Compound & Symmetry & System & Method & Remark & Result & observed \\
\hline
half-Heusler MgPtSb & - & - & r2SCAN meta-GGA & - & average linear thermal expansion coefficient at 300 K 11.36 10⁻⁶/K; Grüneisen γ(300 K) 1.891; C$_{p}$ at 300 K 73.14 J/(mol K); S at 298.15 K 108.27 J/(mol K) & - \\
wurtzite germanium carbide (GeC) & - & - & PET-OMAD-S (machine-learned potential) & - & average linear thermal expansion coefficient at 300 K 3.429 10⁻⁶/K; Grüneisen γ(300 K) 0.790; C$_{p}$ at 300 K 33.14 J/(mol K); S at 298.15 K 29.16 J/(mol K) & - \\
MoSi2-type FeAl$_{2}$ & I4/mmm & - & r2SCAN meta-GGA & - & average linear thermal expansion coefficient at 300 K 8.276 10⁻⁶/K; Grüneisen γ(300 K) 1.470; C$_{p}$ at 300 K 63.03 J/(mol K); S at 298.15 K 57.24 J/(mol K) & FeAl2 (phase not stated): linear thermal expansion coefficient = 11.2 10⁻⁶/K (293 K) \\
Zr$_{4}$PN$_{3}$ & Pm$\bar{3}$m & - & DFT (PBEsol) & - & average linear thermal expansion coefficient at 300 K 10.19 10⁻⁶/K; Grüneisen γ(300 K) 2.526; C$_{p}$ at 300 K 173.20 J/(mol K); S at 298.15 K 189.44 J/(mol K) & - \\
Ga$_{2}$S$_{2}$Te & I4$_{1}$md & - & PET-OMAD-S (machine-learned potential) & - & average linear thermal expansion coefficient at 300 K 16.24 10⁻⁶/K; Grüneisen γ(300 K) 0.907; C$_{p}$ at 300 K 115.75 J/(mol K); S at 298.15 K 169.70 J/(mol K) & - \\
BaSrSi4 & C2221 & - & r2SCAN meta-GGA & - & average linear thermal expansion coefficient at 300 K 11.22 10⁻⁶/K; Grüneisen γ(300 K) 1.316; C$_{p}$ at 300 K 138.06 J/(mol K); S at 298.15 K 186.12 J/(mol K) & - \\
zinc-blende SiGe & F-43m & at 4.5 GPa & PET-OMAD-S (machine-learned potential) & - & average linear thermal expansion coefficient at 300 K 2.116 10⁻⁶/K; Grüneisen γ(300 K) 0.351; C$_{p}$ at 300 K 42.54 J/(mol K); S at 298.15 K 51.20 J/(mol K) & - \\
MgO & Fm-3m & - & DFT (PBEsol) & - & average linear thermal expansion coefficient at 300 K 10.73 10⁻⁶/K; Grüneisen γ(300 K) 1.571; C$_{p}$ at 300 K 37.68 J/(mol K); S at 298.15 K 27.38 J/(mol K) & linear thermal expansion coefficient = 10.5 10⁻⁶/K (300 K, handbook value), Grüneisen parameter = 1.52 (thermodynamic properties analysis), heat capacity = 37.4 J/(mol K) (273 to 373 K, mean over range), standard entropy = 6.44 cal/(mol K) (periclase, 298 K) \\
delta-WN & P-6m2 & - & r2SCAN meta-GGA & - & average linear thermal expansion coefficient at 300 K 9.599 10⁻⁶/K; Grüneisen γ(300 K) 3.354; C$_{p}$ at 300 K 43.52 J/(mol K); S at 298.15 K 51.04 J/(mol K) & - \\
MgAl$_{2}$B$_{6}$ & R$\bar{3}$m & - & PET-OMAD-S (machine-learned potential) & - & average linear thermal expansion coefficient at 300 K 11.63 10⁻⁶/K; Grüneisen γ(300 K) 1.802; C$_{p}$ at 300 K 144.81 J/(mol K); S at 298.15 K 102.51 J/(mol K) & - \\
Ti$_{2}$Pt$_{2}$SnSi & P$\bar{4}$m2 & - & r2SCAN meta-GGA & - & average linear thermal expansion coefficient at 300 K 6.849 10⁻⁶/K; Grüneisen γ(300 K) 1.631; C$_{p}$ at 300 K 138.54 J/(mol K); S at 298.15 K 177.18 J/(mol K) & - \\
B2 YAl & - & - & DFT (PBEsol) & - & average linear thermal expansion coefficient at 300 K 12.35 10⁻⁶/K; Grüneisen γ(300 K) 1.468; C$_{p}$ at 300 K 47.92 J/(mol K); S at 298.15 K 65.94 J/(mol K) & - \\
Mg$_{2}$SnGeAs$_{4}$ & I$\bar{4}$ & - & r2SCAN meta-GGA & - & average linear thermal expansion coefficient at 300 K 4.825 10⁻⁶/K; Grüneisen γ(300 K) 0.559; C$_{p}$ at 300 K 185.44 J/(mol K); S at 298.15 K 265.68 J/(mol K) & - \\
ordered Sr$_{0.25}$Ca$_{0.75}$Se & Pm$\bar{3}$m & - & DFT (PBEsol) & - & average linear thermal expansion coefficient at 300 K 14.91 10⁻⁶/K; Grüneisen γ(300 K) 1.497; C$_{p}$ at 300 K 48.84 J/(mol K); S at 298.15 K 73.28 J/(mol K) & - \\
Sc$_{2}$InGaN$_{4}$ & Cmmm & - & r2SCAN meta-GGA & - & average linear thermal expansion coefficient at 300 K 11.50 10⁻⁶/K; Grüneisen γ(300 K) 2.363; C$_{p}$ at 300 K 162.48 J/(mol K); S at 298.15 K 157.76 J/(mol K) & - \\
LuInP$_{2}$O$_{8}$ & I$\bar{4}$m2 & - & r2SCAN meta-GGA & - & average linear thermal expansion coefficient at 300 K 5.151 10⁻⁶/K; basal-plane linear expansion coefficient α$_{⊥}$ at 300 K 5.395 10⁻⁶/K; c-axis coefficient of thermal expansion (CTE) at 300 K 4.662 10⁻⁶/K; Grüneisen γ(300 K) 0.982; C$_{p}$ at 300 K 199.6 J/(mol K); S at 298.15 K 193.6 J/(mol K) & - \\
HgF2 & Fm-3m & - & DFT (PBEsol) & doubtful & average linear thermal expansion coefficient at 300 K 25.75 10⁻⁶/K; Grüneisen γ(300 K) 2.914; C$_{p}$ at 300 K 74.04 J/(mol K) & - \\
ScNi$_{2}$Si$_{2}$ & Fmmm & - & PET-OMAD-S (machine-learned potential) & - & average linear thermal expansion coefficient at 300 K 10.51 10⁻⁶/K; Grüneisen γ(300 K) 1.718; C$_{p}$ at 300 K 110.80 J/(mol K); S at 298.15 K 122.95 J/(mol K) & - \\
D1a MoNi$_{4}$ & - & - & DFT (PBEsol) & - & average linear thermal expansion coefficient at 300 K 8.909 10⁻⁶/K; Grüneisen γ(300 K) 1.923; C$_{p}$ at 300 K 120.00 J/(mol K); S at 298.15 K 139.50 J/(mol K) & - \\
Ti$_{3}$VRu$_{4}$ & Im$\bar{3}$m & - & DFT (PBEsol) & - & average linear thermal expansion coefficient at 300 K 6.827 10⁻⁶/K; Grüneisen γ(300 K) 1.795; C$_{p}$ at 300 K 187.92 J/(mol K); S at 298.15 K 218.40 J/(mol K) & - \\
calcium titanium oxide (CaTiO3) & R$\bar{3}$ & - & DFT (PBEsol) & - & average linear thermal expansion coefficient at 300 K 7.161 10⁻⁶/K; Grüneisen γ(300 K) 1.161; C$_{p}$ at 300 K 96.75 J/(mol K); S at 298.15 K 89.55 J/(mol K) & CaTiO3 (Pnma): heat capacity = 97.65 J/(mol K) (298 K); CaTiO3 (monoclinic): standard entropy = 94 J/(mol K); CaTiO3 (orthorhombic perovskite, Pnma): Grüneisen parameter = 1.7 (293 K); CaTiO3 (perovskite, Pnma): linear thermal expansion coefficient = 10.83 10⁻⁶/K (ceramic, 298 to 1000 K, 92% dense) \\
NaCl-type rubidium iodide (RbI) & - & - & DFT (PBEsol) & - & average linear thermal expansion coefficient at 300 K 41.92 10⁻⁶/K; Grüneisen γ(300 K) 1.645; C$_{p}$ at 300 K 52.62 J/(mol K); S at 298.15 K 118.24 J/(mol K) & linear thermal expansion coefficient = 42 10⁻⁶/K (NaCl type), Grüneisen parameter = 1.5 (expansion), heat capacity = 52.28 J/(mol K) (rock-salt, 298 K), standard entropy = 118.4 J/(mol K) (B1, 298.15 K) \\
RhSi$_{2}$ & Fm$\bar{3}$m & - & DFT (PBEsol) & - & average linear thermal expansion coefficient at 300 K 7.353 10⁻⁶/K; Grüneisen γ(300 K) 1.574; C$_{p}$ at 300 K 67.62 J/(mol K); S at 298.15 K 77.97 J/(mol K) & - \\
Mg$_{4}$PtAu$_{3}$Sb$_{4}$ & P$\bar{4}$3m & - & PET-OMAD-S (machine-learned potential) & - & average linear thermal expansion coefficient at 300 K 14.32 10⁻⁶/K; Grüneisen γ(300 K) 1.881; C$_{p}$ at 300 K 293.4 J/(mol K); S at 298.15 K 463.8 J/(mol K) & - \\
rock salt magnesium sulphide (MgS) & Fm$\bar{3}$m & - & r2SCAN meta-GGA & - & average linear thermal expansion coefficient at 300 K 14.92 10⁻⁶/K; Grüneisen γ(300 K) 1.700; C$_{p}$ at 300 K 45.90 J/(mol K); S at 298.15 K 49.68 J/(mol K) & linear thermal expansion coefficient = 14.6 10⁻⁶/K (cubic), heat capacity = 45.6 J/(mol K) (298 K), standard entropy = 50.33 J/(mol K) (298.15 K) \\
V3Mo & Fm-3m & - & r2SCAN meta-GGA & - & average linear thermal expansion coefficient at 300 K 7.218 10⁻⁶/K; Grüneisen γ(300 K) 1.615; C$_{p}$ at 300 K 96.44 J/(mol K); S at 298.15 K 113.40 J/(mol K) & - \\
TiAlN2 & P4/mmm & - & DFT-LDA & - & average linear thermal expansion coefficient at 300 K 6.945 10⁻⁶/K; Grüneisen γ(300 K) 1.813; C$_{p}$ at 300 K 70.60 J/(mol K); S at 298.15 K 50.84 J/(mol K) & - \\
ordered CdAs$_{0.75}$P$_{1.25}$ & P2 & - & DFT (PBEsol) & - & average linear thermal expansion coefficient at 300 K 7.532 10⁻⁶/K; Grüneisen γ(300 K) 0.655; C$_{p}$ at 300 K 68.55 J/(mol K); S at 298.15 K 101.40 J/(mol K) & - \\
CsCl-type LuPd & Pm$\bar{3}$m & - & DFT (PBEsol) & - & average linear thermal expansion coefficient at 300 K 12.62 10⁻⁶/K; Grüneisen γ(300 K) 2.012; C$_{p}$ at 300 K 50.94 J/(mol K); S at 298.15 K 94.76 J/(mol K) & - \\
Mg2Ge2P3N & C2 & - & PET-OMAD-S (machine-learned potential) & - & average linear thermal expansion coefficient at 300 K 3.625 10⁻⁶/K; Grüneisen γ(300 K) 0.458; C$_{p}$ at 300 K 168.08 J/(mol K); S at 298.15 K 190.96 J/(mol K) & - \\
Mo$_{6}$IrPt & Pm$\bar{3}$ & - & r2SCAN meta-GGA & - & average linear thermal expansion coefficient at 300 K 7.354 10⁻⁶/K; Grüneisen γ(300 K) 2.447; C$_{p}$ at 300 K 198.88 J/(mol K); S at 298.15 K 288.64 J/(mol K) & - \\
RuIr$_{3}$Ga$_{4}$ & Im$\bar{3}$m & - & r2SCAN meta-GGA & - & average linear thermal expansion coefficient at 300 K 9.656 10⁻⁶/K; Grüneisen γ(300 K) 2.483; C$_{p}$ at 300 K 194.00 J/(mol K); S at 298.15 K 269.76 J/(mol K) & - \\